First-principles data

Formula  Symmetry  Case  Functional  Remark  Mean atomic volume [A^3/atom]  experimental value
Sc2SiTe  R-3m, no. 166  under biaxial strain of +2% in the (10-10) plane  AM05  -  23  -
sulfur hexafluoride  Im-3m, no. 229  pressure: 6 GPa  r2SCAN+D3(BJ)  -  11  SF6 (C2/m) at ambient pressure: volume = 12.64 Å³/atom (diffraction)
Sr2MgIn2N4  Cm  -  r²SCAN  -  16  -
CdHfO3  R-3  -  MACE-MPA-0 (machine-learned potential)  -  14  -
titanium  P6/mmm, no. 191  -  EAM (force field)  -  18  Ti (P63/mmc): volume = 17.66 Å³/atom (diffraction)
La4CuAg2In  R-3m  -  BEEF-vdW  -  29  -
Pt2Sb  Aea2, no. 41  -  r²SCAN  -  19  -
TaFeCo2  P4/mmm, no. 123  -  r²SCAN  -  13  -
Rb2VBr5  I4mm, no. 107  -2.4% [001] uniaxial strain  PBEsol  -  35  -
Ba4Hf3O10  I4/mmm, no. 139  -1% [001] uniaxial strain  PET-OMAD-S (machine-learned potential)  -  15  -
HfSiC2  R3m, no. 160  -  PBEsol  -  13  -
Ru6Cu2IrCo6  Cm, no. 8  -0.8% [001] uniaxial strain  PET-OMat-S (machine-learned potential)  not the ground state  13  -
HfSn3SSe7  P3m1, no. 156  under biaxial strain of -1.2% in the (0001) plane  rVV10  -  26  -
Nb4SnSe8  F-43m, no. 216  -  PET-OMAD-S (machine-learned potential)  -  22  -
Na2LiAu3C6  R32  -  PBEsol  -  19  -
rock-salt gallium nitride  Fm-3m, no. 225  -  r2SCANh  -  9  GaN (P63mc): volume = 11.52 Å³/atom (diffraction)